First-principles data

V₅InC₂ in #71; MACE-MPA-0 (machine-learned potential); mean atomic volume 12 Å^3/atom
Ti₄Ga₂GeC in #164, 1/1 SL; r²SCAN; mean atomic volume 15 Å^3/atom
NbWIr₆ in #187; PET-OMat-S (machine-learned potential); mean atomic volume 15 Å^3/atom
CuAl₆ in #12; EAM (force field); mean atomic volume 15 Å^3/atom
Fr₂CuF₆ in #139; r²SCAN; mean atomic volume 21 Å^3/atom
Hg2OS in P-1; r2SCAN+rVV10; mean atomic volume 22 Å^3/atom
Ga₂SbS₄ in #126; r²SCAN; mean atomic volume 24 Å^3/atom
red bronze KMo₃O₉; rev-vdW-DF2; mean atomic volume 14 Å^3/atom [measured: volume 13.59 Å³/atom (diffraction)]